First-principles data

formula, symmetry, system, observed, theory, remark, result
Ti2GaC MAX phase, P63/mmc, -, -, PBEsol, -, net magnetic moment μ 0.00 μB/atom
LiBePS4, I-4, -, -, PET-OMat-S (machine-learned potential), -, average volume per atom 19.5 A^3/atom
SrAgTeF, P4/nmm, "gap: G0W0, wavelength: 450, thickness: 500", -, r2SCAN, -, computed Kane energy EP of the lowest direct interband transition 3.51 eV
KOH, R3m, -, -, r²SCAN+rVV10, -, computed E_gap 4.22 eV
ordered RbLuTe0.5S1.5, R3m, -, -, r²SCAN+rVV10, -, B 46 GPa; modulus of rigidity (G) 29 GPa; modulus of elasticity 73 GPa
CuIr, P4/mmm, -, -, r2SCAN, -, "bulk resistivity × MFP, c direction 5.523 10⁻¹⁶ Ω m²; Poisson's ratio (Hill) 0.362; longitudinal wave velocity of the polycrystalline aggregate 4.650 km/s; polycrystalline transverse sound velocity 2.161 km/s; Debye temperature from elastic constants 307.7 K"
rhombohedral Sb2Se3, -, "2D form, 2-layer-thick film", -, PET-MAD-S 1.6 (machine-learned potential), doubtful: it includes the strain energy of another functional's geometry, cleaving energy 0.03 J/m2
CaO2, Pnma, -, -, HSE06, -, computed E_gap 5.01 eV
TiNbRu2, Fm-3m, -, -, isotropic Eliashberg theory in PBEsol, -, superconducting transition temperature from isotropic Eliashberg theory 19.2 K
kesterite Na2ZnSnS4, -, -, -, "r²SCAN, of the electrons alone, at long wavelengths", -, birefringence 0.005; index of refraction 2.100
Ac2CuTcO6, P2_1/c, -, -, r2SCAN, -, computed min. direct gap 0.69 eV
ScNbCo2Sb2, Cm, -, -, PBE, -, average volume per atom 18.1 A^3/atom
Ge2BrCl3, P3m1, -, -, optB86b-vdW, -, enthalpy of formation -0.85 eV atom⁻¹
SnMoTeO8, P3m1, -, -, PBE, doubtful, hole conductivity effective mass (directional harmonic mean) 3.467 m_e
Cu3Au-type PdCu3, -, -, -, r2SCAN, -, modulus of rigidity (G) 52 GPa; modulus of elasticity 142 GPa
PrAg4Zn, P6_3mc, -, -, r2SCAN, -, density 9.05 g/cm3; density of states at the Fermi energy 0.423 per eV per atom
wurtzite AlP, P6_3mc, -, "AlP (F-43m): thermal conductivity 0.9 W/(cm K) (300 K); AlP (sphalerite, F-43m): thermal conductivity 92 W/(m K) (300 K); AlP (zincblende, F-43m): thermal conductivity 90 W/(m K) (298 K)", PBEsol, -, "frequency of the lowest Γ-point optical mode (negative values denote imaginary frequencies) 99.10 cm^-1; average κL at 300 K 75.72 W/(m K); κL perpendicular to c at 300 K 76.86 W/(m K); κL along the c axis at 300 K 73.46 W/(m K); isotopically pure lattice thermal conductivity κ_pure at 300 K, averaged over x, y and z 75.72 W/(m K)"
ordered Hf0.5Ti0.5Ge, P4/mmm, -, -, PET-OMat-S (machine-learned potential), -, frequency of the lowest Γ-point optical mode (negative values denote imaginary frequencies) 79.34 cm^-1
WMnB2, I41md, -, -, r2SCAN, -, average volume per atom 9.5 A^3/atom
Al2PSb, P-4m2, +2% uniaxial strain along [100], -, PBE+D3(BJ), -, ΔE vs. the undeformed cell 2.910 meV per atom; longitudinal stress in uniaxial tension (+) or compression (−) 1.906 GPa
Cs2AgNbTe4, Fddd, -, -, r²SCAN+rVV10, -, wavenumber of the lowest optical phonon at the Γ point 15 cm^-1; highest phonon frequency at Γ with the non-analytical term correction 264 cm^-1
MnFePd3Ni3, Amm2, -, -, PET-OMat-S (machine-learned potential), -, G_VRH 73.64 GPa; VRH Young's modulus 191.2 GPa
LiIrSb, P4/nmm, -, -, r2SCAN, -, density 9.65 g/cm3; energy relative to competing phases -1 meV per atom; E_coh per atom 4.21 eV atom⁻¹; density of states at the Fermi energy 0.46 per eV per atom
M'-type YTaO4, -, -, "YTaO4 (C2/c): optical gap 5.0 eV (single crystal, absorption edge from Tauc plots of polarized transmittance)", PBEsol, -, computed direct band gap 4.379 eV
Ruddlesden-Popper Ba2SnO4, I4/mmm, at 1.5 GPa, -, PBEsol, without LO-TO splitting, highest-frequency Γ mode without LO–TO splitting 623 cm^-1
YBiSnTe4, P21/m, -, -, r²SCAN+rVV10, -, density 6.17 g/cm3; energy relative to competing phases 47 meV per atom; E_coh per atom 3.62 eV atom⁻¹
Ca3EuO4, P4/mmm, -, -, r2SCAN, -, B0 112 GPa
ordered YSc0.5Ga0.5N2, R-3m, -, -, PET-OMat-S (machine-learned potential), -, frequency of the lowest Γ-point optical mode (negative values denote imaginary frequencies) 60.71 cm^-1
K2CrTcO6, Fm-3m, -, -, r²SCAN+U, -, density 4.69 g/cm3; energy relative to competing phases 124 meV per atom
Li2BaMg2Te4, C222, -, -, PBEsol, -, density 4.12 g/cm3
Al4AsBi3, P-4m2, at the lattice parameters of Al4AsSb3, -, PBE0, -, computed direct band gap 1.542 eV
ordered Mg0.5Zn0.5O, P-6m2, under uniaxial strain of +2% in the [1-100] direction, -, rigid-ion Morse (force field), without LO-TO splitting, highest-frequency Γ mode without LO–TO splitting 633 cm^-1